Calculated properties

r2SCAN+rVV10 predicts that SrAgGe [P6_3/mmc] has a maximum plasma frequency over all directions of 4.70 eV and a difference between the maximum and minimum plasma frequencies of 1.56 eV.
r2SCAN predicts that Hg2TeO3 [Pma2] has a r2SCAN electronic dielectric constant of 4.99.
r2SCAN, from the optical spectrum gives PtGaAl [F-43m] (wavelength: 633, thickness: 10) a Drude plasma frequency of 8.34 eV.
r2SCAN gives Li2TlLaO4 [I-42m] a cell volume per atom of 13.0 Å³/atom.
r2SCAN predicts that Na3PO4 [I-42m] (spin-paired calculation) has a mass density of 2.69 g cm⁻³ and an E_coh per atom of 4.57 eV/atom. When Na3PO4 (P-421c) is measured, the cohesive energy is 3550.7 kJ/mol (298 K).
MEAM (force field) gives MoSi2-type Ti2Pd [I4/mmm] (-0.75% biaxial strain in the (001) plane) (remark: doubtful: it relaxed to a cell whose proportions differ from the given one's by over 8%; without LO-TO splitting) a maximum zone-center phonon frequency (no LO-TO splitting) of 262 cm-1.
r2SCAN predicts that SnReF6 [R-3] has a ΔHf of -2.30 eV/atom.
r2SCAN gives CaMgAl [Imma] (spin-paired calculation) a ΔHf of -0.21 eV/atom.
PBEsol gives zinc-blende ZnSe [F-43m] (at 2 GPa) (remark: without LO-TO splitting) a maximum zone-center phonon frequency (no LO-TO splitting) of 222 cm-1. Measurements on ZnSe (zinc blende, F-43m) at ambient pressure find a highest zone-centre phonon of 205 cm⁻¹ (powder, 300 K, Raman scattering).
HSE06 gives Li2Be(CO3)2 [P1] a calculated bandgap energy of 6.58 eV.
a learned potential, which relaxed it where DFT didn't predicts that Tc2CH [P63/mmc] has a MLIP-optimized volume of 8.80 Å³/atom, a formation energy of the structure optimised solely with a machine-learnt potential of -0.022 eV/atom and a MLIP E_hull (MLIP-relaxed structure) of 105 meV/atom.
PBE predicts that Mg2ZnN2 [I4/mmm] has a calculated Eg (direct) of 0.56 eV.
optB86b-vdW gives a two-dimensional structure of GeP [C2/m] (1L) a surface IP of 5.72 eV.
rev-vdW-DF2 gives AuCN [P6mm] a cell volume per atom of 17.0 Å³/atom.
a learned potential, on a structure that the potential relaxed and DFT didn't predicts that ZrTiC2 [Pmmn] has a volume of the MLFF-optimized structure without DFT optimization of 11.48 Å³/atom, a MLFF formation energy E_form of the MLFF-optimised structure without DFT re-optimisation of -0.901 eV/atom and a machine-learned force field energy above the hull of competing phases (MLFF-optimised geometry, not optimised by DFT) of 68 meV/atom.
PBE predicts that cubic SrF2 has a mass density of 4.15 g cm⁻³, an E_hull (compound itself excluded from the hull) of -1366 meV/atom and an E_coh per atom of 5.24 eV/atom. Experimentally, it has a density of 4.24 g/cm³ (293 K) and a cohesive energy of 5.28 eV per atom (heats of formation).
rev-vdW-DF2 predicts that a two-dimensional structure of 2H-WS2 (1L) has a cleavage energy Ecl of 0.38 J/m2.
a learned potential, quasi-harmonic to first order, on a structure that the potential relaxed and DFT didn't predicts that Rb5Mn6F17 [Immm] has a mean linear thermal expansivity at 300 K calculated with a machine-learned force field (MLFF) of 15.1 ppm/K, a MLIP-predicted mode-averaged Gruneisen parameter at T = 300 K of 1.22, a MLIP-predicted isochoric thermal pressure coefficient at 300 K of 2.88 MPa/K, an axial thermal expansivity along a at T = 300 K using a machine-learned force field of 10.3 ppm/K, a b-axis CTE at 300 K (ML potential) of 21.7 ppm/K and an axial thermal expansivity (1/c)(dc/dT) at 300 K from an ML potential of 13.3 ppm/K.
r2SCAN predicts that NaCaScF6 [P312] has a mass density of 2.90 g cm⁻³ and an E_coh per atom of 5.34 eV/atom.
PET-OMAD-S (machine-learned potential) gives silver subfluoride (Ag2F) [P-3m1] a G_VRH of 25.70 GPa, a Young's modulus (Voigt–Reuss–Hill average) of 71.14 GPa, a C11 of 127.6 GPa, a C12 of 70.30 GPa, a C13 of 84.77 GPa and a C33 of 229.2 GPa.
r2SCAN predicts that YGaTeO6 [P312] has a cell volume per atom of 12.2 Å³/atom.
PBE0@PBE gives beta-Mg2P2O7 [C2/m] a calculated widest gap in the density of states around EF of 8.251 eV and a calculated occupied-unoccupied gap of 8.251 eV.
rev-vdW-DF2 predicts that SiS2 [P4_12_12] has a cell volume per atom of 21.5 Å³/atom. As measured, SiS2 (I-42d) has a volume of 21.34 Å³/atom (diffraction).
PET-OMat-S+D3(BJ) (machine-learned potential) predicts that a sheet of SnZnTe2 (two layers, parallel, Te over Zn) has a bilayer binding energy of 0.373 J/m2.
SCAN gives T2-MgAl2C2 [P-3m1] (-0.8% biaxial strain parallel to (11-20)) a mh* (harmonic average over directions) of 0.601 m0.
r2SCAN+U gives CoMnF6 [C2] a mass density of 3.87 g cm⁻³ and an E_hull (compound itself excluded from the hull) of 36 meV/atom.
PBEsol predicts that a two-dimensional structure of WTe2 (bilayer, parallel stacking, Te over Te) has an electron affinity of 3.60 eV.
GFN1-xTB (tight binding) gives 3C-SiC (external pressure of 15 GPa) (remark: without LO-TO splitting) a maximum zone-center phonon frequency (no LO-TO splitting) of 760 cm-1. In the lab, SiC (3C (zinc blende), F-43m) at ambient pressure shows a highest zone-centre phonon of 797.5 cm⁻¹ (292 K, FTIR reflectance).
PET-OMAD-S (machine-learned potential) predicts that Al2NP [R-3m] has a G_VRH of 53.88 GPa, a Young's modulus (Voigt–Reuss–Hill average) of 145.1 GPa, a C11 of 206.0 GPa, a C12 of 159.6 GPa, a C13 of 89.34 GPa and a C33 of 336.1 GPa.
PET-OMAD-S (machine-learned potential) gives Cu3Au-type PdAu3 a transverse sound velocity vt of the polycrystalline aggregate of 1.372 km/s and an elastic Debye temperature θD of 182.7 K.
PBEsol predicts that TaRuGe [P4/nmm] has a ρ(300 K) of 34.9 μΩ-cm.
PBEsol predicts that AgCu2In [P-6m2] has an electronic density of states near the Fermi level (within about 0.2 eV) of 0.338 states/eV per atom, a Drude plasma energy ħω_p averaged over directions of 7.878 eV, a free-carrier plasma energy in the ab plane of 8.145 eV, a free-carrier plasma energy in the c direction of 7.313 eV, a ρ × λ (directional average) of 9.055 10⁻¹⁶ Ω m² and a ρλ perpendicular to the c-axis of 8.535 10⁻¹⁶ Ω m².